First-principles data

RPBE gives rock-salt magnesium sulphide an isotropic shear modulus of 48.6 GPa, an isotropic Young's modulus of 118 GPa, an isotropic Poisson's ratio of 0.216, an elastic constant C11 of 127 GPa, an elastic constant C12 of 40.5 GPa and an elastic constant C13 of 40.5 GPa. DFT-LDA gives aragonite-type strontium carbonate an isotropic shear modulus of 35.5 GPa, an isotropic Young's modulus of 91.7 GPa, an isotropic Poisson's ratio of 0.291, an elastic constant C11 of 82.2 GPa, an elastic constant C12 of 40.6 GPa and an elastic constant C13 of 52.1 GPa. Experiment gives SrCO3 (Pnma) a shear modulus of 31 GPa (Brillouin scattering). HSE06+D3 predicts that spinel cadmium selenochromite (remark: D3 may have made this false) has an isotropic shear modulus of 28.4 GPa, an isotropic Young's modulus of 76.3 GPa, an isotropic Poisson's ratio of 0.346, an elastic constant C11 of 106 GPa, an elastic constant C12 of 71.1 GPa and an elastic constant C13 of 71.1 GPa. r2SCAN+D4 predicts that Al (aluminium) (space group Fm-3m) has an isotropic shear modulus of 46.2 GPa, an isotropic Young's modulus of 120 GPa, an isotropic Poisson's ratio of 0.294, an elastic constant C11 of 150 GPa, an elastic constant C12 of 70.1 GPa and an elastic constant C13 of 70.1 GPa. Experiment gives Al (Fm-3m) a shear modulus of 26 GPa (typical value), a Young's modulus of 70.3 GPa (293 K), a Poisson's ratio of 0.347 (300 K), a C11 of 108 GPa (fcc) and a C12 of 61 GPa (face-centred cubic, literature experiment). hybrid DFT (HSE06) gives Re2P (rhenium phosphide) (space group Pnma) an isotropic shear modulus of 215 GPa, an isotropic Young's modulus of 532 GPa, an isotropic Poisson's ratio of 0.239, an elastic constant C11 of 727 GPa, an elastic constant C12 of 223 GPa and an elastic constant C13 of 216 GPa. revTPSS predicts that rock-salt NaBr (space group Fm-3m) has an isotropic shear modulus of 12.1 GPa, an isotropic Young's modulus of 30.0 GPa, an isotropic Poisson's ratio of 0.242, an elastic constant C11 of 41.8 GPa, an elastic constant C12 of 8.2 GPa and an elastic constant C13 of 8.2 GPa. Experimentally, NaBr (Fm-3m) has a shear modulus of 11.57 GPa (rock salt, 295 K, Hill average of single-crystal constants, ultrasonic pulse), a Young's modulus of 28 GPa (cubic, polycrystal, 293 K), a Poisson's ratio of 0.25 (polycrystal, 298 K), a C11 of 41.53 GPa (single crystal, 240 K) and a C12 of 9.7 GPa (rock-salt, single crystal, 293 K). PBE+D3 predicts that YAl2 (space group Fd-3m) has an isotropic shear modulus of 67.6 GPa, an isotropic Young's modulus of 161 GPa, an isotropic Poisson's ratio of 0.189, an elastic constant C11 of 188 GPa, an elastic constant C12 of 35.2 GPa and an elastic constant C13 of 35.2 GPa. In the lab, it shows a C11 of 171 GPa. optB86b-vdW predicts that zinc-blende gallium(III) arsenide (space group F-43m) has an isotropic shear modulus of 41.6 GPa, an isotropic Young's modulus of 103 GPa, an isotropic Poisson's ratio of 0.235, an elastic constant C11 of 103 GPa, an elastic constant C12 of 45.3 GPa and an elastic constant C13 of 45.3 GPa. When it is measured, the shear modulus is 46.6 GPa, the Young's modulus is 120.4 GPa (zincblende, isotropic polycrystal average), the Poisson's ratio is 0.24, the C11 is 120 GPa and the C12 is 53.8 GPa (cubic, single crystal). DFT (r2SCAN) predicts that corundum (aluminium oxide) has an isotropic shear modulus of 168 GPa, an isotropic Young's modulus of 414 GPa, an isotropic Poisson's ratio of 0.234, an elastic constant C11 of 506 GPa, an elastic constant C12 of 165 GPa and an elastic constant C13 of 121 GPa. Experimentally, Al2O3 (R-3c) has a shear modulus of 159 GPa (ceramic, 99.9% pure, sintered, sonic), a Young's modulus of 400 GPa (rhombohedral, ceramic, 293 K), a Poisson's ratio of 0.23 (ceramic, sintered), a C11 of 497 GPa (sapphire, single crystal), a C12 of 160 GPa (sapphire (corundum), 298 K) and a C13 of 115 GPa (sapphire, 293 K). revPBE+D3 predicts that rutile MgF2 (space group P42/mnm) has an isotropic shear modulus of 49.4 GPa, an isotropic Young's modulus of 126 GPa, an isotropic Poisson's ratio of 0.274, an elastic constant C11 of 126 GPa, an elastic constant C12 of 84.8 GPa and an elastic constant C13 of 57.0 GPa. In experiments on MgF2 (P42/mnm), the shear modulus is 55.06 GPa (rutile, polycrystal, 298 K, ultrasonic pulse), the Young's modulus is 114 GPa (polycrystal, hot-pressed), the Poisson's ratio is 0.269, the C11 is 138 GPa (single crystal), the C12 is 87 GPa (tetragonal, single crystal, 298 K) and the C13 is 63.5 GPa (298 K, ultrasonic pulse superposition). vdW-DF-cx gives monoclinic copper germanium sulphide an isotropic shear modulus of 33.2 GPa, an isotropic Young's modulus of 87.7 GPa, an isotropic Poisson's ratio of 0.321, an elastic constant C11 of 138 GPa, an elastic constant C12 of 58.3 GPa and an elastic constant C13 of 49.8 GPa.